| Element | First ionisation energy (eV) |
|---|---|
| phosphorus (P) | 10.49 |
| barium (Ba) | 5.21 |
| arsenic (As) | 9.79 |
| boron (B) | 8.30 |
| platinum (Pt) | 8.96 |
| americium (Am) | 5.97 |